{"compound": "RbZn4As3", "space_group": "R-3m", "method": "r2SCAN meta-GGA", "volume [Å³/atom]": 22.5, "experiment": "RbZn4As3 (P4/mmm): volume 22.52 Å³/atom (200 K, diffraction)"}
{"compound": "titanium(IV) telluride", "space_group": "P6_3mc", "method": "DFT-LDA", "volume [Å³/atom]": 25.2, "experiment": "TiTe2 (P-3m1): volume 26.76 Å³/atom (diffraction)"}
{"compound": "stannite-type copper zinc tin selenide", "method": "MACE-MPA-0 (machine-learned potential)", "lowest optical phonon at the zone centre (negative if imaginary) [cm⁻¹]": 56.91}
{"compound": "LaMg3Ga2", "space_group": "P6/mmm", "system": "(21-32) face", "method": "r2SCAN meta-GGA", "surface energy [J/m2]": 0.89}
{"compound": "CaY5", "space_group": "Amm2", "method": "r2SCAN meta-GGA", "field gradient Vzz (Ca) [×10²¹ V/m²]": -0.52, "field gradient's asymmetry (Ca)": 0.01, "quadrupole coupling size (Ca) [MHz]": 0.517, "highest NQR line (Ca) [MHz]": 0.111}
{"compound": "Ba2ErInS5", "space_group": "Cmc21", "method": "r²SCAN+rVV10 shifted to the HSE06 gap", "remark": "4f levels left out", "onset of direct absorption at 1 per μm [eV]": 2.85, "computed onset above band gap [eV]": 0.10, "onset of direct absorption at 10 per μm [eV]": 3.94, "direct absorption at 589 nm [per μm]": 0.00, "efficiency of an ideal solar cell 0.5 μm thick by direct absorption [%]": 6.2}
{"compound": "PbCaF4", "space_group": "P4/mmm", "method": "GGA-PBEsol", "volume [Å³/atom]": 15.1}
{"compound": "Y6N3S2O", "space_group": "C2/m", "system": "using the Sc6N3S2O cell parameters", "method": "DFT-LDA", "computed band gap [eV]": 0.00}
{"compound": "LiMn2Ga", "space_group": "Fm-3m", "method": "r2SCAN meta-GGA", "net moment [μB/atom]": 0.00}
{"compound": "ZrSi2 on O-terminated diamond(001)", "method": "r2SCAN meta-GGA", "interface energy [J/m²]": -4.61}
{"compound": "SrAg2ZrF8", "space_group": "Pmmm", "method": "r2SCAN meta-GGA", "electron density of states mass [m_e]": 0.64, "effective density of conduction states at 300 K [per cm³]": 1.3e+19, "distance to the next conduction band [eV]": 0.61, "hole mass [m_e]": 17, "hole density of states mass [m_e]": 16, "effective density of valence states at 300 K [per cm³]": 1.7e+21}
{"compound": "Mg4Ag3Au", "space_group": "R-3m", "method": "r2SCAN meta-GGA", "interband ε2 (0.5 eV)": 39, "interband ε2 (0.75 eV)": 18, "interband ε2 (1 eV)": 20, "interband ε2 (1.25 eV)": 13, "interband ε2 (1.5 eV)": 15, "interband ε2 (2 eV)": 21}
{"compound": "Li2SnF6", "space_group": "P42/mnm", "method": "r2SCAN meta-GGA", "gap slope with pressure [meV/GPa]": 33.8, "computed gap slope with log volume [eV]": -1.86, "computed least direct gap slope with log volume [eV]": -1.86, "hydrostatic bulk modulus [GPa]": 55.1}
{"compound": "C8H8N8S2Zn", "space_group": "P-1", "method": "r²SCAN+rVV10", "distance to the next valence band [eV]": 0.00}
{"compound": "Zn3In2Te6", "space_group": "C2", "method": "r²SCAN+U", "density [g/cm³]": 5.57, "energy above competing phases [meV/atom]": 9}
{"compound": "Mn2NiGaC", "space_group": "P4/mmm", "method": "r2SCAN meta-GGA", "density [g/cm³]": 7.14}